First-principles data

In experiments on SmVO4 (I41/amd), the volume is 13.89 Å³/atom (diffraction). Within r²SCAN+U, at 300 K with vibrations, samarium vanadate (P2_1/c) is found to have an atomic volume at 300 K with phonon contributions (r2SCAN+U) of 13.08 Å^3/atom.